Calculated properties

With DFT-r2SCAN, we obtain for Mg2SeS in R-3m a main component V_zz of the EFG tensor at Mg of 0.006 ×10²¹ V/m², an electric field gradient asymmetry η at the magnesium nucleus of 0.00, a magnitude of C_Q(Mg) of 0.027 MHz, a highest Mg NQR frequency of 0.008 MHz, a main component V_zz of the EFG tensor at Se of 3.03 ×10²¹ V/m² and an electric field gradient asymmetry η at the selenium nucleus of 0.00.
With DFT-r2SCAN, we obtain for Y2Al3 in Immm, orthorhombic a reflectance at a wavelength of 450 nm of 48 %, a reflectance at a wavelength of 550 nm of 53 %, a reflectance at a wavelength of 633 nm of 55 % and a reflectance at a wavelength of 650 nm of 55 %.
Calculations on Sn7Sb in I-42m, tetragonal (in the Sn7Ge lattice) with DFT-PBEsol yield a lowest q = 0 optical phonon frequency ν_opt (minus sign if imaginary) of 22.60 cm^-1.
With r2SCAN+U, we obtain for SrNiP2O7 in P21/c, monoclinic a shortest P–O bond length of 1.51 Å, a shortest Ni–O bond length of 1.98 Å and a shortest Sr–O bond length of 2.50 Å.
With DFT-PBEsol, we obtain for In3BP4 in Pmm2, orthorhombic an electron effective mass m* of 0.29 mₑ.
With BEEF-vdW, we obtain for orthorhombic LaGaO3 in Pnma a cell length a of 5.603 Å, a b lattice parameter of 7.917 Å and a unit-cell edge length c of 5.583 Å. In experiments on it, a = 5.49, b = 7.771, c = 5.523 Å (diffraction, on the paper's own axes).
With r2SCAN+U+rVV10, we obtain for Cs3NaV2Br9 in C2/m, monoclinic a maximum integrated spin magnetization within an atomic sphere of 2.22 μ_B.
Calculations on La8PdGa2 in C2/m, monoclinic with DFT-r2SCAN yield a reflectance at a wavelength of 450 nm of 62 %, a reflectance at a wavelength of 550 nm of 65 %, a reflectance at a wavelength of 633 nm of 64 % and a reflectance at a wavelength of 650 nm of 64 %.
With r2SCAN+rVV10, we obtain for RbPuTeCl2 in Cmcm, orthorhombic a theoretical band-gap energy (incl. SOC) of 0.00 eV.
Calculations on InGa2Se3 in C2/m, monoclinic with r2SCAN+D3(BJ) yield an electron effective mass m* of 0.24 mₑ.
With DFT-HSE06, we obtain for Tl2Pb(SeO4)2 in R-3m, rhombohedral a theoretical minimum direct band gap of 5.06 eV, a theoretical band-gap energy (incl. SOC) of 4.59 eV and a theoretical minimum direct band gap with spin-orbit coupling of 4.81 eV.
With DFT-r2SCAN, we obtain for S substituting for Si at the CoSi2(001)/Si(001) interface with a half monolayer of Co (2D concentration of 1.69×10¹⁴ atoms per cm²) (remark: another sort of site lies lower; the contact is strongly strained; a lone dopant may differ; an idealized interface; this method failed its lab check) a ΔE (substituting for Si in CoSi2 atomic layer 2, relative to the main interface site) of 0.00 eV, an energy change on moving the impurity from the main interface site to the Co site in the bulk of CoSi2 of 0.95 eV and an energy change on moving the impurity from the main interface site to the Si site in the bulk of CoSi2 of 1.07 eV.
With r2SCAN+rVV10, we obtain for C3H18ClLaNO13P3 in Cc, monoclinic a linear pressure coefficient of E_g of 103 meV/GPa, a theoretical V(dE_g/dV) of -2.94 eV, a theoretical volume deformation potential of the minimum direct band gap of -3.29 eV and a modulus of hydrostatic compression of 28.6 GPa.
Calculations on LaRhIrGe2 in P4/nmm, tetragonal with DFT-r2SCAN yield a formation energy of -0.92 eV atom⁻¹.
Calculations on a (110)-oriented surface of Sc2RuCo in Fm-3m, cubic (thickness t = 11.0 Å) with DFT-HSE06 yield a density of electronic states g(E) within roughly 0.2 eV on either side of the Fermi level of 0.537 states/eV per atom.
Calculations on BaGdCl5 in C2/c with r2SCAN+rVV10 yield a T_CW of 1.3 K.
Calculations on Sc2Mn3Fe in Cmcm, orthorhombic (double counting: fixed, bands: pbesol, kelvin: 600) with PBEsol+DMFT at 600 K with a fixed double counting yield a magnetic-ion share of the DMFT DOS at the gap edge where that share is smaller (0 if gapless or if a wide band sets the gap) of 0.00 %.
Calculations on carbon at the aluminum position next to fluorine at the oxygen position (C_Al–F_O) in corundum (Al2O3) with DFT-HSE06 (remark: C_Al–F_O can rearrange into a lower defect) yield a (3+/2+) thermodynamic transition level above the valence band edge of 0.23 eV, a (3+/2+) thermodynamic transition level below the conduction band edge of 7.87 eV, a (2+/+) thermodynamic transition level above the valence band edge of 4.38 eV, a (2+/+) thermodynamic transition level below the conduction band edge of 3.73 eV, a (+/0) thermodynamic transition level above the valence band edge of 4.72 eV and a (+/0) thermodynamic transition level below the conduction band edge of 3.38 eV.
Calculations on C9H14GdN3O10 in P-1, triclinic with r2SCAN+rVV10 yield an E above hull of 104 meV per atom, a cohesive energy of 4.94 eV atom⁻¹ and a density of 2.36 g cm⁻³.
With r2SCAN with HSE06 band edges, we obtain for interstitial Cu in Be2PN3 in Cmc21 (in the growth that favours it most) a midgap formation energy of 6.30 eV.
With r2SCAN+U shifted to the HSE06 gap, we obtain for Ba2NbMoO6 in Fm-3m, cubic a 589 nm absorption coefficient due to k-conserving transitions of 0.12 per μm and an ideal solar cell efficiency for a 0.5 μm thick absorber with direct absorption only of 6.6 %.
With r2SCAN+U, we obtain for ScWO4 in Cmmm, orthorhombic a shear modulus of 102 GPa, a Young's modulus E of 264 GPa, a Poisson's ratio σ of 0.30, a density of 6.93 g cm⁻³, a modulus of hydrostatic compression of 213 GPa and a Ranganathan–Ostoja-Starzewski anisotropy index of 1.6.
Calculations on SmNi2Sb2 in I4/mmm, tetragonal with DFT-PBEsol (remark: not the ground state) yield a density of 8.602 g cm⁻³, a mean nearest-neighbor separation of 2.654 Å, a cell length a of 4.315 Å, a unit-cell edge length c of 10.60 Å and an average distance from the Sm site to its 18 nearest neighbors of 3.447 Å.
Calculations on CsRbReO4 in I-4, tetragonal with r2SCAN+rVV10 yield a volume of 28.1 Å3/atom.
Calculations on the (111) surface of Mn2FeOs in P4/mmm with DFT-r2SCAN yield a specific surface energy of 2.15 J/m².
Calculations on La4Bi2PTe in P2/m, monoclinic with r2SCAN+rVV10 yield a Te 5p-band center vs. E_F (occupied states) of -3.86 eV.
Calculations on KEu2TaO6 in C2/m with DFT-r2SCAN yield a number of 5d electrons per tantalum atom in filled states of 2.4, a centre of gravity of the occupied Ta 5d states with respect to the top of the valence band of -3.99 eV, a number of 2p electrons per oxygen atom in filled states of 4.9 and a centre of gravity of the occupied O 2p states with respect to the top of the valence band of -2.56 eV.
With DFT-r2SCAN, we obtain for a (100)-oriented surface of FeCr2Te4 in C2/m, monoclinic (top layer half a plane of Fe, then 2 Te) a scalar surface stress ½ Tr f (positive if tensile) of 0.3 N/m.
With r2SCAN+rVV10, we obtain for Ni2Si (001) [Pnma] on CuPN2 (110) [I-42d] (remark: this method failed a lab check: work of separation) a work of separation W_sep of 2.56 J/m².
With DFT-r2SCAN, we obtain for G-phase Hf6Ni16Ge7 a maximum phonon frequency of 321 cm^-1, a DOS-weighted average phonon frequency ω_av of 181 cm^-1, a Debye temperature θ_D from the average phonon frequency of 347 K, a largest gap in the vibrational density of states (VDOS) of 0 cm^-1, a zero-point energy of 33.7 meV per atom and a specific heat c_v at 298 K of 0.268 J/g·K.
Calculations on Cs2MnPu2Se6 in C2/m, monoclinic with r2SCAN+rVV10 yield an E above hull of 69 meV per atom, a cohesive energy of 4.08 eV atom⁻¹ and a density of 5.85 g cm⁻³.
With DFT-r2SCAN, we obtain for Ca5PdAu4 in P4/mmm, tetragonal a density of states at the Fermi energy including spin-orbit interaction of 0.49 per eV per atom.